Task: give the experimental result for ZnP3H12NO13 (P-1, Z = 2, diffraction).
Answer: volume of the conventional unit cell 579.5 Å³

Q: What volume of the conventional unit cell has been measured for Cu3P (hexagonal, P63cm, 24 atoms per cell)?
A: 297.8 Å³.

Q: What volume of the conventional unit cell has been measured for EuNbO3 (cubic perovskite, Pm-3m, 5 atoms per cell)?
A: 65.35 Å³.

Q: What volume of the conventional unit cell has been measured for SrCl2 (Fm-3m, Z = 4, diffraction)?
A: 339.6 Å³.